First-principles data

A (110) slab of thallium iodide TlI [Fm-3m] (7.6 Å thick film) was studied in PBE, where its surface electron affinity (EA) equals 3.33 eV. In the lab, TlI (Cmcm) shows a surface electron affinity of 3 eV (p-type).
Within RPBE, a two-dimensional (2D) nanosheet of rhombohedral CrCl3 (layer count 2) is found to have a surface electron affinity (EA) of 4.73 eV.
Within PBE+D3(BJ), the tetragonal γ-LiAlO2(001) surface (7.9 Å thick film) is found to have a surface electron affinity (EA) of 2.52 eV.
A two-dimensional (2D) nanosheet of BAs was studied in HSEsol (remark: doubtful: differences from other cells or methods may come from unequal k-meshes, smearings or other settings), where its electron affinity (EA) equals 4.09 eV.
Within PBE0@PBE, the alpha-quartz BeF2(0001) surface [P3121] (12.2 Å thick film) is found to have a surface electron affinity (EA) of 1.76 eV.
The (11-20) surface of BiSb [R3m] (11.0 Å film) was studied in PBEsol, where its surface electron affinity (EA) equals 4.15 eV.
Within r2SCAN+D3(BJ), the (110) surface of zinc-blende ZnSe [F-43m] (15.9 Å film) is found to have a surface electron affinity (EA) of 3.73 eV. In the lab, it shows a surface electron affinity of 4.12 eV ((110) face, photoemission ionisation energy minus band gap).
A two-dimensional (2D) nanosheet of tungsten molybdenum sulfide WMo2S6 was studied in LDA, where its electron affinity (EA) equals 4.45 eV.